Simulation summary

We ran r²SCAN+rVV10 on Na1 Se4 Tl3 in Cccm and found that its atomic volume is 26.9 Å^3/atom.

We ran PBE on hexagonal-diamond Ge in P63/mmc (at 1.5 GPa) and found that its atomic volume is 23.4 Å^3/atom. In the lab, Ge (Fd-3m) at ambient pressure shows a volume of 22.64 Å³/atom (298 K, diffraction).

We ran r²SCAN+rVV10 on RbBaBi in P63/mmc and found that its atomic volume is 41.4 Å^3/atom.

When Be1 K2 P2 Rb2 in R-3m is calculated with r²SCAN+rVV10, the atomic volume is 33.6 Å^3/atom.

We ran r2SCAN on ordered Hg0.5Cd0.5S2C2N2 in I-4 and found that its atomic volume is 20.4 Å^3/atom.

We ran r²SCAN+D4 on Br1 I2 Te1 in P-421m and found that its atomic volume is 43.4 Å^3/atom.

When K2NbSbO6 in I4/mmm is calculated with HSE06, the atomic volume is 12.5 Å^3/atom.

We ran r²SCAN+rVV10 on Mg(ClO4)2·2H2O in C2/m and found that its atomic volume is 10.7 Å^3/atom.

We ran PBE on Fe2 Mn1 in Fmmm ((010) plane strained biaxially by -0.8%) and found that its atomic volume is 11.1 Å^3/atom.

When ZrPtGe in F-43m (-1% uniaxial strain along [110]) is calculated with PW91, the atomic volume is 19.9 Å^3/atom. Measurements on unstrained ZrPtGe (Pnma) find a volume of 16.91 Å³/atom (295 K, diffraction).

When Rh4 Si5 in P21/m is calculated with r2SCAN, the atomic volume is 14.1 Å^3/atom.

We ran r²SCAN+rVV10 on GeH2·NH3·H2O in P21/c and found that its atomic volume is 9.6 Å^3/atom.

When ZnIn2Ga2O7 in P63/mmc is calculated with r²SCAN+rVV10, the atomic volume is 11.9 Å^3/atom.

We ran LDA on C1 Mo1 W1 in P3m1 and found that its atomic volume is 12.0 Å^3/atom.

We ran r2SCAN on Mg4 Sr1 Zn1 in Cmcm and found that its atomic volume is 25.3 Å^3/atom.

We ran EDIP (force field) on 3C-SiC in F-43m and found that its atomic volume is 10.4 Å^3/atom. In experiments on it, the volume is 10.35 Å³/atom (diffraction).

When ScB2C in Pbam is calculated with r2SCAN, the atomic volume is 9.3 Å^3/atom.

When Mn6Co11Ga15 in R-3m is calculated with r2SCAN, the atomic volume is 12.7 Å^3/atom.

When zirconium nickel tin half-Heusler is calculated with PET-OMAD-S (machine-learned potential), the atomic volume is 18.6 Å^3/atom. Experiment gives it a volume of 18.91 Å³/atom (diffraction).

When Sn (tin) in Fm-3m is calculated with PET-MAD-S 1.6 (machine-learned potential), the atomic volume is 27.2 Å^3/atom. Experimentally, Sn (I41/amd) has a volume of 27.05 Å³/atom (diffraction).

When Na in P63/mmc is calculated with LDA, the atomic volume is 33.4 Å^3/atom. When it is measured, the volume is 37.81 Å³/atom (5 K, diffraction).

We ran PBE on Ca2ZnN2 in I4/mmm (+0.8% biaxial strain in the (001) plane) and found that its atomic volume is 16.5 Å^3/atom. In experiments on unstrained Ca2ZnN2 (I4/mmm), the volume is 16.26 Å³/atom (diffraction).

We ran r²SCAN+rVV10 on Ag1 Al1 Ge1 Se4 in I-4 and found that its atomic volume is 24.8 Å^3/atom.

We ran r²SCAN+D4 on Br1 F1 Se1 in P21 and found that its atomic volume is 25.5 Å^3/atom.